At the HSEsol level, Ba3GeCl2 (Pnma, orthorhombic) shows a computed minimum direct band gap of 0.44 eV, a mass per unit volume of 4.27 g/cm3 and an E_hull (compound itself excluded from the hull) of 60 meV/atom.
At the HSE06 level, TlLiF4 (Cmmm, orthorhombic) shows a computed minimum direct band gap of 5.09 eV.
According to HSE06, Sn2RbF5 (I4/mmm, tetragonal) has a computed minimum direct band gap of 4.22 eV.
According to r2SCAN, CsAsTeO6 (P312, trigonal) has a computed minimum direct band gap of 3.98 eV.
At the PBEsol level, LiBH3 (C2/m, monoclinic) shows a computed minimum direct band gap of 5.14 eV.
At the HSE06 level, AlGaO3 (R-3c, rhombohedral) shows a computed minimum direct band gap of 4.79 eV, a mass per unit volume of 4.95 g/cm3 and an E_hull (compound itself excluded from the hull) of 255 meV/atom. As measured, AlGaO3 (alloy, R-3c) has a band gap of 6.45 eV (film, XPS energy-loss onset).
At the r2SCAN level, FeCdBi2O6 (R3, rhombohedral) shows a computed minimum direct band gap of 0.54 eV.
At the r2SCAN level, ScCuSr2O4 (P4/mmm, tetragonal) shows a computed minimum direct band gap of 2.21 eV.
According to r2SCAN, Sc2MgO4 (Pnma, orthorhombic) has a computed minimum direct band gap of 4.39 eV.
According to r²SCAN+rVV10, CsAsF6 (R-3) has a computed minimum direct band gap of 6.86 eV.
According to HSE06, MnBi2O4 (P21, monoclinic) has a computed minimum direct band gap of 2.38 eV.
According to HSE06, SrSb2S4 (R-3m, rhombohedral) has a computed minimum direct band gap of 1.42 eV and a computed band gap with SOC of 1.34 eV.
At the HSE06 level, Ruddlesden-Popper SnSr2O4 (I4/mmm, tetragonal) shows a computed minimum direct band gap of 4.96 eV, a mass per unit volume of 5.75 g/cm3 and an E_hull (compound itself excluded from the hull) of 9 meV/atom. When SnSr2O4 (Cmce) is measured, the optical gap is 4.6 eV (roughly, at an unstated temperature, by optical absorption).
According to PBE0, TlSbF6 (R-3) has a computed minimum direct band gap of 7.15 eV, a mass per unit volume of 5.07 g/cm3 and an E_hull (compound itself excluded from the hull) of -181 meV/atom.
At the HSE06 level, HoKO2 (R-3m, rhombohedral) (remark: 4f levels left out) shows a computed minimum direct band gap of 5.82 eV.
According to HSE06, KCaTaS4 (Pnma) has a computed minimum direct band gap of 3.54 eV.